Simulation summary

crystal & space group & case & theory & volume per atom [Å³ per atom] & experiment \\
\hline
CuF$_{3}$Li & Cc, no. 9 & - & r²SCAN+U & 10 & - \\
HgMgP$_{4}$PbSn & I-4, no. 82 & - & PET-MAD-S 1.6 (machine-learned potential) & 26 & - \\
Ir$_{3}$Ni$_{4}$SeTa$_{2}$ & Immm, no. 71 & - & r²SCAN+rVV10 & 14 & - \\
magnesium boron nitride & P6$_{3}$/m, no. 176 & - & DFT-r2SCAN & 10 & Mg3BN3 (P63/mmc): volume = 12.46 Å³/atom (diffraction) \\
Ir$_{2}$Pb$_{7}$Sn & Cm, no. 8 & - & DFT-r2SCAN & 26 & - \\
AlGa$_{6}$Zn & Amm2, no. 38 & - & DFT-r2SCAN & 18 & - \\
Ag$_{5}$CuSn$_{2}$ & Pm, no. 6 & -1.5% uniaxial strain parallel to [001] & DFT-PBEsol & 17 & - \\
GaGe$_{2}$NiSr & I4mm, no. 107 & - & BLYP & 21 & - \\
Al$_{4}$MoNi$_{5}$ & P4/mmm, no. 123 & biaxially strained by +1.5% in the (001) plane & DFT-PBEsol & 12 & - \\
Cs$_{2}$I$_{6}$IrK & Fm-3m, no. 225 & - & r²SCAN+rVV10 & 42 & - \\
PmTb3S6 & P21/m & - & DFT-r2SCAN & 24 & - \\
MgZr2Rh & P4mm & at 6 GPa & DFT (LDA) & 18 & - \\
ordered Si$_{0.5}$Ge$_{0.25}$Sn$_{0.25}$ & P3m1, no. 156 & at 1.5 GPa & GFN1-xTB (tight binding) & 24 & - \\
FLaO$_{3}$Si & P-62c, no. 190 & - & DFT-r2SCAN & 13 & volume = 13.15 Å³/atom (diffraction) \\
ordered Sc$_{0.8}$Ga$_{0.2}$N & Immm, no. 71 & - & SevenNet-0 (machine-learned potential) & 11 & - \\
Ge2SnSi3C6 & P1 & - & SevenNet-l3i5 (machine-learned potential) & 12 & - \\
3C-silicon carbide & F-43m, no. 216 & biaxially strained by -1% in the (111) plane & DFT-PBEsol & 10 & unstrained SiC (F-43m): volume = 10.35 Å³/atom (diffraction) \\
GeMgMn & P4/nmm, no. 129 & - & DFT-r2SCAN & 18 & volume = 17.14 Å³/atom (diffraction) \\
Hg$_{2}$SnTh & P4/mmm, no. 123 & - & DFT-r2SCAN & 26 & - \\
AsBiNa$_{2}$Zn$_{2}$ & P-4m2, no. 115 & - & SevenNet-l3i5 (machine-learned potential) & 24 & - \\
La3Y3In3Mg2Al & Imm2 & - & DFT-HSE06 & 28 & - \\
Co$_{2}$Se$_{3}$Ta & P2$_{1}$/m, no. 11 & - & r²SCAN+rVV10 & 20 & - \\
MnPt$_{4}$Sc & F-43m, no. 216 & - & SevenNet-0 (machine-learned potential) & 17 & - \\
Cs4Bi2O5 & C2/m & - & r²SCAN+rVV10 & 26 & - \\
TaVO4 & I41md & - & r²SCAN+U & 11 & - \\
AgAsCa & P-6m2, no. 187 & - & SCAN+rVV10 & 22 & AgAsCa (P-62m): volume = 21.32 Å³/atom (diffraction) \\
Ti3Zn2Ge & P4/mmm & - & PET-OMat-S (machine-learned potential) & 16 & - \\
L12 PbPd$_{3}$ & - & - & PET-MAD-S 1.6 (machine-learned potential) & 17 & volume = 16.16 Å³/atom (diffraction) \\
copper(I) oxide & Fd-3m, no. 227 & - & DFT-r2SCAN & 24 & Cu2O (Pn-3m): volume = 12.96 Å³/atom (diffraction) \\
body-centered cubic niobium metal & - & +1.5% uniaxial strain parallel to [001] & BLYP & 19 & unstrained Nb (Im-3m): volume = 18.56 Å³/atom (diffraction) \\
TiNbMnCo & F-43m & - & DFT-r2SCAN & 14 & - \\
TmCo5P3 & Pnma & - & DFT-r2SCAN & 12 & - \\